Task: give the experimental result for Zn2SiH2O5 (Imm2, Z = 4, 70 K, diffraction).
Answer: volume of the conventional unit cell 458 Å³

Q: What volume of the conventional unit cell has been measured for Ba2ErSbO6 (Fm-3m, Z = 4, experimental value quoted from Saines)?
A: 592 Å³.

Task: give the experimental result for K2RbPdF5 (P4/mbm, Z = 2).
Answer: volume of the conventional unit cell 330 Å³

Task: give the experimental result for Na4Al3Ge3ClO12 (P-43n, Z = 2, diffraction).
Answer: volume of the conventional unit cell 740 Å³

Q: What volume of the conventional unit cell has been measured for CaBeF4 (zircon type, I41/amd, 24 atoms per cell)?
A: 289 Å³.

Task: give the experimental result for CuH8C4N2O6 (P21/c, 42 atoms per cell, 298 K, diffraction).
Answer: volume of the conventional unit cell 448 Å³

Q: What volume of the conventional unit cell has been measured for CH (P21/c, Z = 12, 296 K, diffraction)?
A: 204 Å³.

Q: What volume of the conventional unit cell has been measured for TlClO3 (KBrO3 type, R3m, hexagonal axes, Z = 3)?
A: 259 Å³.

Q: What volume of the conventional unit cell has been measured for TbFe4P12 (Im-3, 34 atoms per cell, powder XRD)?
A: 473 Å³.

Q: What volume of the conventional unit cell has been measured for HgSm (CsCl type, Pm-3m, Z = 1, 298 K)?
A: 52 Å³.

Q: What volume of the conventional unit cell has been measured for MgRh (Pm-3m, 2 atoms per cell, X-ray powder diffraction)?
A: 30 Å³.

Q: What volume of the conventional unit cell has been measured for Mo3Ge (cubic, Pm-3n, Z = 2)?
A: 120 Å³.